Q: What does GGA-PBEsol give for Mg2Ge2AsP3 (space group C2)?
A: The volume per atom is 22.6 Å^3/atom.

Q: What does r2SCAN meta-GGA give for Zn4HfN4 (space group No. 55) (without spin polarization)?
A: The volume per atom is 11.8 Å^3/atom.

Task: estimate the r2SCAN meta-GGA result for Cu5RuO4 (space group No. 11).
Answer: volume per atom 11.7 Å^3/atom

Q: What does r2SCAN+U give for Ag3CrF8 (space group C222)?
A: The volume per atom is 16.3 Å^3/atom.

Q: What does r2SCAN meta-GGA give for Hf4Nb4Mo (space group No. 139) (uniaxial [100] strain of -1.2%)?
A: The volume per atom is 19.3 Å^3/atom.

Task: estimate the PET-OMat-S (machine-learned potential) result for CaWO4 (space group I41/a) (+1% biaxial strain in the (100) plane).
Answer: volume per atom 13.6 Å^3/atom
Experimentally, unstrained CaWO4 (I41/a) has a volume of 13.03 Å³/atom (diffraction).

Q: What does r2SCAN meta-GGA give for ordered Mg0.1Zn0.3Cd0.6S0.2Te0.8 (space group No. 1)?
A: The volume per atom is 30.7 Å^3/atom.

Task: estimate the PET-OMAD-S (machine-learned potential) result for scheelite ScVO4.
Answer: volume per atom 10.3 Å^3/atom
Measurements on ScVO4 (I41/amd) find a volume of 11.79 Å³/atom (296 K, diffraction).